- SeO2 (tetragonal, P42/mbc, 24 atoms per cell): unit cell volume (measured) 354.2 Å³
- SmBi2O4Cl (P4/mmm, 8 atoms per cell): unit cell volume (measured) 135.2 Å³
- MnS2 (Pa-3, Z = 4, diffraction): unit cell volume (measured) 226.6 Å³
- CeB6 (CaB6 type, Pm-3m, Z = 1, single crystal, slightly off-stoichiometric, mean Ce0.99B6 or CeB5.84, X-ray diffraction): unit cell volume (measured) 71 Å³
- AgF (rock-salt, Fm-3m, 8 atoms per cell): unit cell volume (measured) 120.6 Å³
- Pr2Ru2O7 (Fd-3m, 88 atoms per cell, neutron diffraction): unit cell volume (measured) 1117 Å³
- LiBr (rock salt, Fm-3m, Z = 4, X-ray diffraction): unit cell volume (measured) 164.6 Å³
- BaCrP2O7 (P-1, Z = 2, diffraction): unit cell volume (measured) 288.4 Å³
- CrPt3 (Pm-3m, 4 atoms per cell, quoted Cr-Cr distance along the cube edge): unit cell volume (measured) 58.14 Å³
- Rb3CrF6 (cubic high-temperature form, Fm-3m, 40 atoms per cell): unit cell volume (measured) 736.3 Å³
- LaFePO (P4/nmm, Z = 2, powder): unit cell volume (measured) 133.2 Å³
- KSr4B3O9 (Ama2, 68 atoms per cell, 295 K, diffraction): unit cell volume (measured) 911.1 Å³
- PtO (B17 type, P42/mmc, 4 atoms per cell): unit cell volume (measured) 49.26 Å³
- K2SiF6 (Fm-3m, 36 atoms per cell, diffraction): unit cell volume (measured) 539.7 Å³
- Be4B (P4/nmm, Z = 2, diffraction): unit cell volume (measured) 80.02 Å³
- BaMn2As2 (tetragonal ThCr2Si2-type, I4/mmm, Z = 2, 300 K, neutron powder diffraction): unit cell volume (measured) 234 Å³
- Ta (β, P-421m, 30 atoms per cell, single crystal): unit cell volume (measured) 553.3 Å³
- Ti2GaC (MAX phase, P63/mmc, Z = 2): unit cell volume (measured) 110.4 Å³
- FeS2 (Pa-3, 12 atoms per cell, X-ray diffraction): unit cell volume (measured) 158.9 Å³
- ZnTe (F-43m, 8 atoms per cell): unit cell volume (measured) 225.8 Å³
- YC2 (tetragonal, I4/mmm, Z = 2): unit cell volume (measured) 82.8 Å³
- C17H15N5O2 (P1, 39 atoms per cell, 120 K, diffraction): unit cell volume (measured) 369.2 Å³
- SiO2 (α-cristobalite, P41212, Z = 4): unit cell volume (measured) 171 Å³
- K2IrBr6 (Fm-3m, 36 atoms per cell, 200 K, neutron powder diffraction): unit cell volume (measured) 1082 Å³